compound  space group  case  experimental value  theory  result
zincblende SnGe  -  -  -  PET-OMat-S (machine-learned potential)  Vickers hardness (empirical estimate) 4.076 GPa; longitudinal speed of sound in a polycrystal 3.870 km/s; transverse speed of sound in a polycrystal 2.258 km/s; elastic Debye temperature 240.0 K
Au3 Cu4 Ge1  P4/mmm  -  -  r²SCAN  plasma frequency 7.00 eV; rms Fermi velocity 9.71 ×10⁵ m/s; resistivity times mean free path 10.2 ×10⁻¹⁶ Ω m²; lowest plasma frequency 6.73 eV; highest plasma frequency 7.13 eV; resistivity times mean free path along best axis 9.69 ×10⁻¹⁶ Ω m²
cubic AlF₃  -  (100) surface, outermost layer half a layer of F, subsurface AlF₂, from the bulk band edges  -  r²SCAN  surface ionization energy 12.11 eV
C₁₁H₁₁Cl₄N₃OPd  P1̄  -  -  r²SCAN+rVV10  mean electron mass 5.10 electron masses
La8W2Te4SeS  C2/m  -  -  r²SCAN  volume 31.9 Å³ per atom
orthorhombic perovskite TbFeO₃  -  -  formation enthalpy = -1384 kJ/mol (compiled experimental thermochemistry)  r²SCAN+U+rVV10  energy of formation -2.91 eV per atom
Au2 Ga1 Pd1  P4/mmm  -  -  r²SCAN  resistivity times mean free path along worst axis 10.7 ×10⁻¹⁶ Ω m²
Bi1 S3 Sc1  P2₁/m  -  -  GGA-PBEsol  hole mass (harmonic mean over directions) 0.532 m_e; shear modulus (Hill average) 16.87 GPa; Young's modulus (Hill average) 43.33 GPa; Poisson's ratio (Hill average) 0.285; longitudinal speed of sound in a polycrystal 3.446 km/s